Calculated properties

r2SCAN run on WCu2O4 (P4/nbm, No. 125) finished: calculated density = 6.73 g/cm^3, E_coh per atom = 5.29 eV/atom
r2SCAN run on Zn2Fe2CsAs3 (P4mm, No. 99) finished: calculated density = 5.62 g/cm^3, ΔE vs. competing phases = 40 meV atom⁻¹, E_coh per atom = 3.00 eV/atom
r²SCAN+U run on AuFe2CsO5 (Cmme, No. 67) finished: calculated density = 5.92 g/cm^3, ΔE vs. competing phases = 154 meV atom⁻¹
r2SCAN run on AlKRb2F6 (Fm-3m, No. 225) finished: calculated density = 3.59 g/cm^3, ΔE vs. competing phases = -19 meV atom⁻¹, E_coh per atom = 4.57 eV/atom [experimental value: density 3.554 g/cm³ (elpasolite, single crystal, 293 K, X-ray density, single-crystal X-ray diffraction)]
r²SCAN+rVV10 run on DyRbS2 (R-3m, No. 166) finished: calculated density = 4.82 g/cm^3, ΔE vs. competing phases = -199 meV atom⁻¹
r2SCAN run on NdNaO2 (I4_1/amd, No. 141) finished: calculated density = 5.37 g/cm^3, ΔE vs. competing phases = -97 meV atom⁻¹
r²SCAN+rVV10 run on Cs2Si2Te5 (C2/c, No. 15) finished: calculated density = 4.31 g/cm^3, ΔE vs. competing phases = -6 meV atom⁻¹, E_coh per atom = 3.26 eV/atom
PBEsol run on cubic strontium fluoride (Fm-3m, No. 225) finished: calculated density = 4.348 g/cm^3, average nearest-neighbour interatomic distance = 2.498 Å, lattice parameter a = 5.768 Å, average Sr-site bond length (8 nearest neighbors) = 2.498 Å [experimental value: density 4.24 g/cm³ (theoretical full density), a = 5.801 Å (powder X-ray diffraction)]
r2SCAN run on ZnSc3O (Pm-3m, No. 221) finished: calculated density = 4.37 g/cm^3, ΔE vs. competing phases = -53 meV atom⁻¹, E_coh per atom = 4.80 eV/atom, total DOS at the Fermi energy = 0.42 per eV per atom
r2SCAN run on PtZr3 (I-42m, No. 121) finished: calculated density = 9.25 g/cm^3, E_coh per atom = 6.32 eV/atom, total DOS at the Fermi energy = 1.01 per eV per atom
r2SCAN run on AuBi2LiSe4 (C2/c, No. 15) finished: calculated density = 7.38 g/cm^3, ΔE vs. competing phases = 31 meV atom⁻¹, E_coh per atom = 2.99 eV/atom
r²SCAN+rVV10 run on HgTlSi5As3 (P3m1) finished: calculated density = 5.09 g/cm^3, ΔE vs. competing phases = 113 meV atom⁻¹, E_coh per atom = 3.60 eV/atom
r2SCAN run on RhFe3 (P4/mmm, No. 123) finished: calculated density = 8.93 g/cm^3, ΔE vs. competing phases = -14 meV atom⁻¹, E_coh per atom = 5.02 eV/atom, total DOS at the Fermi energy = 0.32 per eV per atom
r²SCAN+U run on potassium manganese chloride (KMnCl3) (R-3c, No. 167) finished: calculated density = 2.64 g/cm^3 [experimental value: KMnCl3 (tetragonal perovskite): density 2.67 g/cm³ (flotation in toluene)]
r2SCAN run on AlCu5Sc2 (R-3m, No. 166) finished: calculated density = 6.32 g/cm^3, E_coh per atom = 4.17 eV/atom, total DOS at the Fermi energy = 0.57 per eV per atom
r2SCAN run on MnBaAs2 (Cmcm, No. 63) finished: calculated density = 5.57 g/cm^3, ΔE vs. competing phases = 43 meV atom⁻¹, E_coh per atom = 3.70 eV/atom, total DOS at the Fermi energy = 0.22 per eV per atom